Task: give the experimental result for PbCrO3 (perovskite, Pm-3m, Z = 1).
Answer: unit cell volume 64.24 Å³, or 12.85 Å³ per atom

Q: What unit cell volume has been measured for Sr2FeMoO6 (double perovskite, I4/mmm, Z = 2)?
A: 245.1 Å³, or 12.25 Å³ per atom.

Task: give the experimental result for HoIr2Si2 (ThCr2Si2-type tetragonal, I4/mmm, 10 atoms per cell, 300 K, powder X-ray diffraction).
Answer: unit cell volume 161 Å³, or 16.10 Å³ per atom

Task: give the experimental result for TaO (B1 (NaCl), Fm-3m, 8 atoms per cell).
Answer: unit cell volume 84.6 Å³, or 10.58 Å³ per atom

Task: give the experimental result for Cu3N (ReO3 type, Pm-3m, Z = 1).
Answer: unit cell volume 55.48 Å³, or 13.87 Å³ per atom

Q: What unit cell volume has been measured for CaFe3P3O13 (P21/m, 40 atoms per cell, 293 K, diffraction)?
A: 476.3 Å³, or 11.91 Å³ per atom.

Task: give the experimental result for H11C6Cl3O2 (P212121, 88 atoms per cell, 173 K, diffraction).
Answer: unit cell volume 937 Å³, or 10.65 Å³ per atom

Task: give the experimental result for YSi2 (P6/mmm, 3 atoms per cell, diffraction).
Answer: unit cell volume 52.59 Å³, or 17.53 Å³ per atom

Task: give the experimental result for MgFe2O4 (spinel, Fd-3m, Z = 8, 298 K).
Answer: unit cell volume 590.8 Å³, or 10.55 Å³ per atom

Task: give the experimental result for BaSiO3 (P212121, 20 atoms per cell, powder XRD).
Answer: unit cell volume 320.8 Å³, or 16.04 Å³ per atom

Q: What unit cell volume has been measured for SeBr4 (P31c, Z = 16, diffraction)?
A: 2735 Å³, or 34.18 Å³ per atom.

Q: What unit cell volume has been measured for Sb2S6O21 (P-1, Z = 2, diffraction)?
A: 783.4 Å³, or 13.51 Å³ per atom.

Task: give the experimental result for Ni3P2O8 (P21/c, 26 atoms per cell, diffraction).
Answer: unit cell volume 276.8 Å³, or 10.65 Å³ per atom

Task: give the experimental result for HBr (Fmmm, Z = 4, diffraction).
Answer: unit cell volume 190 Å³, or 23.74 Å³ per atom

Task: give the experimental result for UMn4Al8 (I4/mmm, 26 atoms per cell, diffraction).
Answer: unit cell volume 394.5 Å³, or 15.17 Å³ per atom

Task: give the experimental result for ZnSiP2 (tetragonal, I-42d, 16 atoms per cell).
Answer: unit cell volume 305.5 Å³, or 19.10 Å³ per atom

Task: give the experimental result for TmNi2B2C (I4/mmm, Z = 2, 5 K, 11B-enriched, neutron powder diffraction).
Answer: unit cell volume 129.5 Å³, or 10.79 Å³ per atom

Q: What unit cell volume has been measured for LiGaS2 (Pna21, Z = 4, diffraction)?
A: 318.4 Å³, or 19.90 Å³ per atom.

Task: give the experimental result for LiZnPS4 (I-4, Z = 2, diffraction).
Answer: unit cell volume 293.5 Å³, or 20.96 Å³ per atom

Q: What unit cell volume has been measured for Cs2SnCl6 (cubic, Fm-3m, 36 atoms per cell)?
A: 1119 Å³, or 31.08 Å³ per atom.

Q: What unit cell volume has been measured for InSc3 (D0_19, P63/mmc, Z = 2)?
A: 185.1 Å³, or 23.13 Å³ per atom.

Q: What unit cell volume has been measured for LiErS2 (α-NaFeO2 type, R-3m, hexagonal axes, 12 atoms per cell, X-ray diffraction)?
A: 242.3 Å³, or 20.19 Å³ per atom.

Task: give the experimental result for Y2Fe3Si5 (Sc2Fe3Si5 type, P4/mnc, Z = 4).
Answer: unit cell volume 595.1 Å³, or 14.88 Å³ per atom

Task: give the experimental result for Dy2Mn3Cu9P7 (P-6, 21 atoms per cell, 173 K, diffraction).
Answer: unit cell volume 301.2 Å³, or 14.34 Å³ per atom